Computed values

Calculations on MgCu2GeSe4 (space group #121) (+1.5% [001] uniaxial strain) with DFT (r2SCAN) yield a lowest optical phonon at the zone centre (negative if imaginary) of 61.26 cm⁻¹.

Calculations on MgZrS3 (space group #148) with r²SCAN+rVV10 yield a density of 3.37 g/cm³, an energy above competing phases of 34 meV/atom and a cohesive energy of 5.11 eV/atom.

Calculations on AlGaPbBr6 (space group #146) (uniaxial ε_[11-20] = +1%, ε⊥ = 0) with HSE06+D3(BJ) yield a calculated smallest direct gap of 3.600 eV.

Calculations on Ge3Sn8C (space group #156) (-1.5% biaxial strain parallel to (0001)) with DFT (PBEsol) yield a volume of 27.9 Å³/atom.

With r²SCAN+rVV10, we obtain for Cs3Ca2SnCl9 (space group #164) a volume of 32.0 Å³/atom.

Calculations on ZrNb2Ru3 (space group #65) with DFT (r2SCAN) yield a wavelength (dip in reflectance) of 700 nm and a reflectance (dip in reflectance) of 52 %.

With HSE06+SOC, we obtain for positive charge carriers (holes) in LiSrBi (space group #62) a highest power factor over relaxation time (300 K) of 2.7 ×10¹⁰ W/(m K² s), a highest power factor over relaxation time (600 K) of 8.4 ×10¹⁰ W/(m K² s) and a highest power factor over relaxation time (900 K) of 15 ×10¹⁰ W/(m K² s).

With hybrid DFT (HSE06), we obtain for EuCm3(PO4)4 (space group #8) a calculated band gap of 2.89 eV.

With r²SCAN+rVV10, we obtain for BiAl2SbP2TeS8 (space group #1) a density of 3.21 g/cm³, an energy above competing phases of 165 meV/atom and a cohesive energy of 3.59 eV/atom.

With DFT (r2SCAN), we obtain for Cu8Al2Si (space group #12) a volume of 12.0 Å³/atom.

With DFT (r2SCAN), we obtain for Zr3Rh2PtAl3 (space group P-62m) a states at the Fermi level of 0.47 per eV per atom.

Calculations on ZrIr3 (space group #194) with DFT (r2SCAN) yield a mean Bader charge (Zr) of 1.85 e and a mean Bader charge (Ir) of -0.62 e.

With r²SCAN+U+rVV10, we obtain for Cs3Cr2SnCl9 (space group C2) a nearest neighbours (Cr–Cl) of 2.38 Å, a nearest neighbours (Sn–Cl) of 2.61 Å and a nearest neighbours (Cs–Cl) of 3.60 Å.

With DFT (r2SCAN), we obtain for MnHf2S4 (space group #12) a bulk modulus of 76 GPa.

Calculations on V2Fe3 (space group #139) with DFT (r2SCAN) yield a plasma frequency of 4.59 eV, a rms Fermi velocity of 4.14 ×10⁵ m/s, a resistivity times mean free path of 10.3 ×10⁻¹⁶ Ω m², a lowest plasma frequency of 4.53 eV, a highest plasma frequency of 4.62 eV and a resistivity times mean free path along best axis of 9.79 ×10⁻¹⁶ Ω m².

Calculations on Hf2TaTe6 (space group C2/m) with r²SCAN+rVV10 yield a states at Fermi level with spin-orbit coupling of 0.37 per eV per atom.

Calculations on Cs2KZnF6 (space group Fm-3m) with DFT (r2SCAN) yield a nearest neighbours (Zn–F) of 1.95 Å, a nearest neighbours (K–F) of 2.55 Å and a nearest neighbours (Cs–F) of 3.20 Å.

Calculations on CsPbNiF6 (space group #149) with r²SCAN+U shifted to the HSE06 gap yield a refractive index at long wavelengths of 1.60, an electronic permittivity of 2.57, a refractive index at 589 nm of 1.67, a birefringence at long wavelengths of 0.075, a birefringence at 589 nm of 0.189 and an onset of direct absorption at 1 per μm of 1.57 eV.

With DFT (r2SCAN), we obtain for Li3PO4 (space group Pnma) an elastic constant (C44) of 58.0 GPa, an elastic constant (C55) of 44.5 GPa and an elastic constant (C66) of 42.8 GPa.

With DFT (r2SCAN), we obtain for SrCaZnAl (space group #38) a shear modulus of 18.7 GPa, a Young's modulus of 46.9 GPa, a Poisson ratio of 0.26, a density of 3.04 g/cm³, a hydrostatic bulk modulus of 32.0 GPa and a universal anisotropy index of 1.1.

Calculations on C12H28Cl2CuN4O2 (space group #2) with hybrid DFT (HSE06) yield a calculated least direct gap of 3.17 eV.

Calculations on In substituting for Hg (4-fold site) in Hg2TeBr3 (space group #14) (6.25% In-doped) with mBEEF yield a net spin moment of the cell of 1 μB and a largest spin moment on one atom of 0.329 μB.

With r²SCAN+rVV10, we obtain for AgTaWO6 (space group #146) a magnetic moment of 0.00 μB/atom.

With r²SCAN+rVV10, we obtain for the 119Sn Mössbauer spectrum of Mn3SnBr8 (space group R-3m) an isomer shift against CaSnO3 or SnO2 (Sn) of 4.29 mm/s, a quadrupole splitting (Sn) of -0.18 mm/s, a field gradient Vzz (Sn) of 2.20 ×10²¹ V/m² and a field gradient's asymmetry (Sn) of 0.00.

Calculations on Pr2SiO4(CN2) (space group #2) with DFT (r2SCAN) (remark: 4f levels left out) yield an energy above hull of 0.0 meV/atom and a density of 5.04 g/cm³.

Experimentally, CuV2S4 (spinel, Fd-3m) has a density of 4.12 g/cm³ (X-ray density). With DFT (r2SCAN), we obtain for CuV2S4 (space group #216) a density of 4.09 g/cm³, an energy above competing phases of 13 meV/atom and a cohesive energy of 4.58 eV/atom.

Calculations on HfTaN2 (space group P-3m1) with DFT (PBEsol) yield an elastic constant C13 of 165.6 GPa, an elastic constant C33 of 694.0 GPa, an elastic constant C44 of 204.4 GPa, a Poisson's ratio (Hill average) of 0.222, a longitudinal speed of sound in a polycrystal of 6.362 km/s and a transverse speed of sound in a polycrystal of 3.804 km/s.

With DFT (r2SCAN), we obtain for KMnIrO6 (space group P312) a cohesive energy with spin-orbit coupling of 4.37 eV/atom.

Experimentally, BeAl2O4 (Pnma) has a volume of 8.12 Å³/atom (298 K, diffraction). Calculations on BeAl2O4 (space group P-3m1) with DFT (r2SCAN) yield a volume of 8.2 Å³/atom.

With DFT (r2SCAN), we obtain for Gd3MnAlS7 (space group #173) (temperature: 300 K) a median free path (heat carriers) of 43 nm, a median speed (heat carriers) of 2.3 km/s and a median lifetime (heat carriers) of 16 ps.

With hybrid DFT (HSE06), we obtain for Li substituting for Hg in HgCd3Te4 (space group #215) a transition level above valence band (0/-1) of 0.04 eV and a transition level below conduction band (0/-1) of 1.08 eV.

Calculations on a (0 0 1)-oriented Y3Cu2Zn4 surface (space group #12) (7.6 Å slab) with HSE12s yield a calculated band gap of 0.00 eV.